monoclinic K₃O₄Zn₂ (#15); r²SCAN; energy above hull: 53 meV/atom; cohesive energy: 3.29 eV/atom; states at Fermi level: 0.55 per eV per atom; unenhanced Sommerfeld coefficient: 11.61 mJ/(mol K²); density: 3.57 g/cm³
ZrPdZnAl (F-43m); r²SCAN; energy above hull: 73 meV/atom; cohesive energy: 4.31 eV/atom; states at Fermi level: 0.32 per eV per atom; unenhanced Sommerfeld coefficient: 3.04 mJ/(mol K²); density: 7.34 g/cm³
orthorhombic Au₆InZr (#25); r²SCAN; energy above hull: 54 meV/atom; cohesive energy: 3.89 eV/atom; states at Fermi level: 0.40 per eV per atom; unenhanced Sommerfeld coefficient: 7.60 mJ/(mol K²); density: 15.72 g/cm³; formation energy with spin-orbit coupling: -0.321 eV/atom
tetragonal Mg₂PtZn (#119); r²SCAN; energy above hull: 64 meV/atom; cohesive energy: 3.19 eV/atom; states at Fermi level: 0.24 per eV per atom; unenhanced Sommerfeld coefficient: 2.28 mJ/(mol K²); density: 8.06 g/cm³; formation energy with spin-orbit coupling: -0.534 eV/atom
Pd12Au6Sn (R-3); r²SCAN; energy above hull: 3 meV/atom; cohesive energy: 4.03 eV/atom; states at Fermi level: 0.57 per eV per atom; unenhanced Sommerfeld coefficient: 25.5 mJ/(mol K²); density: 14.15 g/cm³; formation energy with spin-orbit coupling: -0.192 eV/atom
monoclinic Ca₃Cu₃Zn (#12); r²SCAN; energy above hull: 13 meV/atom; cohesive energy: 2.92 eV/atom; states at Fermi level: 0.50 per eV per atom; unenhanced Sommerfeld coefficient: 8.26 mJ/(mol K²); density: 4.08 g/cm³
cubic Mg₃Pt₂Ti (#227); r²SCAN; energy above hull: 0.0 meV/atom; cohesive energy: 4.31 eV/atom; states at Fermi level: 0.48 per eV per atom; unenhanced Sommerfeld coefficient: 6.78 mJ/(mol K²); density: 7.93 g/cm³; formation energy with spin-orbit coupling: -0.764 eV/atom
LaMnRuAs2 (I-4m2); r²SCAN; energy above hull: 102 meV/atom; cohesive energy: 4.70 eV/atom; states at Fermi level: 0.45 per eV per atom; unenhanced Sommerfeld coefficient: 5.30 mJ/(mol K²); density: 7.61 g/cm³
Nb6Mo5Zn (Immm); r²SCAN; energy above hull: 43 meV/atom; cohesive energy: 5.78 eV/atom; states at Fermi level: 0.60 per eV per atom; unenhanced Sommerfeld coefficient: 16.9 mJ/(mol K²); density: 9.18 g/cm³
tetragonal CaCoGe₂Pd (#119); r²SCAN; energy above hull: 15 meV/atom; cohesive energy: 4.28 eV/atom; states at Fermi level: 0.36 per eV per atom; unenhanced Sommerfeld coefficient: 4.25 mJ/(mol K²); density: 6.59 g/cm³
tetragonal Cr₄IrV₅ (#123); r²SCAN; energy above hull: 102 meV/atom; cohesive energy: 4.58 eV/atom; states at Fermi level: 0.64 per eV per atom; unenhanced Sommerfeld coefficient: 15.1 mJ/(mol K²); density: 8.47 g/cm³; formation energy with spin-orbit coupling: -0.135 eV/atom
FeB-type PtY (#62); r²SCAN; energy above hull: 0.0 meV/atom; cohesive energy: 6.25 eV/atom; states at Fermi level: 0.57 per eV per atom; unenhanced Sommerfeld coefficient: 2.68 mJ/(mol K²); density: 10.69 g/cm³; formation energy with spin-orbit coupling: -1.317 eV/atom; vs measured: formation enthalpy -208 kJ/mol (powder, direct synthesis calorimetry at 1473 K)
tetragonal GaPtV₂ (#123); r²SCAN; energy above hull: 18 meV/atom; cohesive energy: 4.99 eV/atom; states at Fermi level: 0.75 per eV per atom; unenhanced Sommerfeld coefficient: 7.04 mJ/(mol K²); density: 10.64 g/cm³; formation energy with spin-orbit coupling: -0.519 eV/atom
LaAuCd (P-62m); r²SCAN; energy above hull: 0.0 meV/atom; cohesive energy: 3.54 eV/atom; states at Fermi level: 0.81 per eV per atom; unenhanced Sommerfeld coefficient: 5.76 mJ/(mol K²); density: 9.84 g/cm³; formation energy with spin-orbit coupling: -0.754 eV/atom
cubic Ba₄Bi₃InO₁₂ (#229); r²SCAN; energy above hull: 13 meV/atom; cohesive energy: 4.63 eV/atom; states at Fermi level: 0.08 per eV per atom; unenhanced Sommerfeld coefficient: 4.0 mJ/(mol K²); density: 7.73 g/cm³; formation energy with spin-orbit coupling: -1.980 eV/atom
CaRh2In2 (P4/mbm); r²SCAN; energy above hull: 12 meV/atom; cohesive energy: 4.13 eV/atom; states at Fermi level: 0.31 per eV per atom; unenhanced Sommerfeld coefficient: 3.70 mJ/(mol K²); density: 8.31 g/cm³
trigonal Gd₂HfN₃ (#164); r²SCAN; energy above hull: 11 meV/atom; cohesive energy: 6.65 eV/atom; states at Fermi level: 0.18 per eV per atom; unenhanced Sommerfeld coefficient: 2.52 mJ/(mol K²); density: 10.7 g/cm³; formation energy with spin-orbit coupling: -1.853 eV/atom
orthorhombic RhSnY (#62); r²SCAN; energy above hull: 23 meV/atom; cohesive energy: 5.20 eV/atom; states at Fermi level: 0.52 per eV per atom; unenhanced Sommerfeld coefficient: 3.69 mJ/(mol K²); density: 8.01 g/cm³; formation energy with spin-orbit coupling: -0.928 eV/atom
tetragonal Al₂Rh (#139); r²SCAN; energy above hull: 43 meV/atom; cohesive energy: 5.04 eV/atom; states at Fermi level: 0.26 per eV per atom; unenhanced Sommerfeld coefficient: 1.86 mJ/(mol K²); density: 6.22 g/cm³
monoclinic NbV₃W (#12); r²SCAN; energy above hull: 87 meV/atom; cohesive energy: 5.68 eV/atom; states at Fermi level: 1.20 per eV per atom; unenhanced Sommerfeld coefficient: 14.15 mJ/(mol K²); density: 9.63 g/cm³; formation energy with spin-orbit coupling: 0.007 eV/atom
rhombohedral Cr₉Mn₃S₁₆ (#160); r²SCAN; energy above hull: 13 meV/atom; cohesive energy: 4.23 eV/atom; states at Fermi level: 0.14 per eV per atom; unenhanced Sommerfeld coefficient: 9.0 mJ/(mol K²); density: 3.69 g/cm³
Mo4P3 (Pnma); r²SCAN; energy above hull: 23 meV/atom; cohesive energy: 5.25 eV/atom; states at Fermi level: 0.51 per eV per atom; unenhanced Sommerfeld coefficient: 8.40 mJ/(mol K²); density: 7.88 g/cm³
monoclinic Al₃Mg₃Sc₂ (#6); r²SCAN; energy above hull: 77 meV/atom; cohesive energy: 3.24 eV/atom; states at Fermi level: 0.51 per eV per atom; unenhanced Sommerfeld coefficient: 9.68 mJ/(mol K²); density: 2.59 g/cm³
orthorhombic AlCu₂ (#63); r²SCAN; energy above hull: 14 meV/atom; cohesive energy: 4.01 eV/atom; states at Fermi level: 0.23 per eV per atom; unenhanced Sommerfeld coefficient: 1.65 mJ/(mol K²); density: 6.90 g/cm³
trigonal Al₂Co₃CuZr₂ (#156); r²SCAN; energy above hull: 114 meV/atom; cohesive energy: 4.95 eV/atom; states at Fermi level: 0.54 per eV per atom; unenhanced Sommerfeld coefficient: 10.24 mJ/(mol K²); density: 6.64 g/cm³
rhombohedral Ag₃Mn₃S₈Ti (#166); r²SCAN; energy above hull: 23 meV/atom; cohesive energy: 3.88 eV/atom; states at Fermi level: 0.22 per eV per atom; unenhanced Sommerfeld coefficient: 8.0 mJ/(mol K²); density: 4.76 g/cm³
tetragonal niobium-germanium (Nb3Ge) (#82); r²SCAN; energy above hull: 36 meV/atom; cohesive energy: 6.14 eV/atom; states at Fermi level: 0.64 per eV per atom; unenhanced Sommerfeld coefficient: 6.08 mJ/(mol K²); density: 8.33 g/cm³; vs measured: Nb3Ge (A15, Pm-3n): Sommerfeld coefficient 30 mJ/(mol K²); Nb3Ge (β-W type, Pm-3n): density 8.47 g/cm³ (X-ray density)
rhombohedral Cu₉Mg₂Zr (#166); r²SCAN; energy above hull: 27 meV/atom; cohesive energy: 3.78 eV/atom; states at Fermi level: 0.53 per eV per atom; unenhanced Sommerfeld coefficient: 15.0 mJ/(mol K²); density: 7.16 g/cm³
orthorhombic AuGe₂Mn₂ (#51); r²SCAN; energy above hull: 132 meV/atom; cohesive energy: 3.60 eV/atom; states at Fermi level: 0.37 per eV per atom; unenhanced Sommerfeld coefficient: 4.35 mJ/(mol K²); density: 9.19 g/cm³; formation energy with spin-orbit coupling: -0.080 eV/atom
tetragonal Ni₄Sc₅Y (#123); r²SCAN; energy above hull: 40 meV/atom; cohesive energy: 4.63 eV/atom; states at Fermi level: 0.87 per eV per atom; unenhanced Sommerfeld coefficient: 20.6 mJ/(mol K²); density: 5.02 g/cm³
tetragonal MgPt₆W (#123); r²SCAN; energy above hull: 0.0 meV/atom; cohesive energy: 5.95 eV/atom; states at Fermi level: 0.50 per eV per atom; unenhanced Sommerfeld coefficient: 9.44 mJ/(mol K²); density: 18.76 g/cm³; formation energy with spin-orbit coupling: -0.454 eV/atom
monoclinic BiZr₂ (#12); r²SCAN; energy above hull: 49 meV/atom; cohesive energy: 4.92 eV/atom; states at Fermi level: 0.46 per eV per atom; unenhanced Sommerfeld coefficient: 3.21 mJ/(mol K²); density: 8.88 g/cm³; formation energy with spin-orbit coupling: -0.339 eV/atom